1. Fe₄CoAl₅ (P4/mmm, No. 123): r2SCAN volume 12.3 Å³ per atom
2. clathrate-I Ba₄Cu₃Ge₂₀: r2SCAN volume 22.6 Å³ per atom [experiment: volume = 22.53 Å³/atom (diffraction)]
3. MoPtAl₂ (P4/mmm, No. 123): PBEsol volume 14.4 Å³ per atom
4. Rh3Ni (Pmmm): PBEsol volume 12.8 Å³ per atom
5. SrRhGa (P4/nmm, No. 129), under biaxial strain of -1.5% in the (001) plane: PBEsol volume 22.9 Å³ per atom
6. Sr2NiMoO6 (I4/m): r2SCAN+U volume 12.2 Å³ per atom [experiment: volume = 12.16 Å³/atom (diffraction)]
7. BiAsOS₂ (P4/nmm, No. 129): r2SCAN+D3(BJ) volume 18.9 Å³ per atom
8. ordered SiSbTe₀.₅Se₂.₅ (P1, No. 1): optPBE-vdW volume 28.9 Å³ per atom
9. TaSn₂ (P6₄22, No. 181): r2SCAN+D3(BJ)-ATM volume 20.3 Å³ per atom [experiment: TaSn2 (Fddd): volume = 22.04 Å³/atom (diffraction)]
10. Co₃PtNi₂ (I4₁/amd, No. 141), under biaxial strain of +2.4% in the (001) plane: PET-OMat-S (machine-learned potential) volume 11.9 Å³ per atom
11. Hf₆PdSb (Pm3̄, No. 200): HISS volume 20.8 Å³ per atom
12. YInTiO₅ (Pbam, No. 55): r2SCAN volume 12.4 Å³ per atom
13. La₂Rh₂Sn (P4/mbm, No. 127): r2SCAN volume 23.3 Å³ per atom
14. Bi4Se3 (R-3m): GFN1-xTB (tight binding) volume 27.4 Å³ per atom [experiment: volume = 30.08 Å³/atom (diffraction)]
15. MgSc2HfO6 (P-6m2): r2SCAN volume 12.1 Å³ per atom
16. Sr₂LuFeO₆ (Fm3̄m, No. 225): PBEsol volume 12.5 Å³ per atom